Experimental results

Experiments find that Nd2O3 (D5_2 type, P-3m1, 5 atoms per cell) has a volume of the unit cell of 77 Å³.

Experiment gives Ca3Cr2Si3O12 (uvarovite, Ia-3d, 160 atoms per cell, synthetic end member) a volume of the unit cell of 1730 Å³.

Experiment gives Ce3InN (Pm-3m, 5 atoms per cell, X-ray powder diffraction) a volume of the unit cell of 129 Å³.

Experiment gives VN (NaCl type, Fm-3m, Z = 4) a volume of the unit cell of 71 Å³.

Experiments find that OsB2 (Pmmn, 6 atoms per cell) has a volume of the unit cell of 55 Å³.

Experiment gives LiMgP (cubic MgAgAs type (C1b, half-Heusler), F-43m, Z = 4, X-ray powder diffraction) a volume of the unit cell of 217 Å³.

Experiments find that CH2O3N4 (P-1, 40 atoms per cell, 100 K, diffraction) has a volume of the unit cell of 430 Å³.

Experiment gives VS (B8_1, P63/mmc, Z = 2) a volume of the unit cell of 57 Å³.

Experiment gives FeSeBr7 (Pc, 18 atoms per cell, diffraction) a volume of the unit cell of 613 Å³.

Experiment gives Bi12TiO20 (sillenite, I23, Z = 2, single crystal) a volume of the unit cell of 1050 Å³.

Experiment gives CrCoP (Pnma, 12 atoms per cell, cell quoted from ICSD 622489) a volume of the unit cell of 137 Å³.

Experiments find that Cs4Cd(BiCl6)2 (R-3m, hexagonal axes, Z = 3, 298 K, powder XRD) has a volume of the unit cell of 1860 Å³.